Computed values

formula; space group; functional; average volume per atom [Å³/atom]; expt.
Hg2Mg; I4/mmm, tetragonal; r2SCAN meta-GGA; 21.7; volume = 21.60 Å³/atom (diffraction)